Computed values

Within r²SCAN+rVV10, AgBrF4 (C2/m) is found to have a volume of 15.3 Å³/atom.

Experimentally, NO2BF4 (P21/c) has a volume of 12.36 Å³/atom (100 K, diffraction). NO2BF4 (P1) was studied in optB86b-vdW, where its volume equals 12.1 Å³/atom.

Within r2SCAN, AuLiF2 (R-3m) is found to have a volume of 11.9 Å³/atom.

Within PET-OMAD-S (machine-learned potential), Ge2STe (R-3m) is found to have a volume of 22.3 Å³/atom.

Experiment gives InP (F-43m) at ambient pressure a volume of 25.41 Å³/atom (diffraction). zinc-blende InP (F-43m) (external pressure of 6 GPa) was studied in PET-OMAD-S (machine-learned potential), where its volume equals 23.5 Å³/atom.

ScZn3NaO5 (P3m1) was studied in HSE06, where its volume equals 11.8 Å³/atom.

Within r²SCAN+rVV10, CsK2As (Fm-3m) is found to have a volume of 34.2 Å³/atom.

Within PBE+D2, ordered Ge0.5Si0.5C (P-6m2) (external pressure of 4 GPa) is found to have a volume of 13.3 Å³/atom.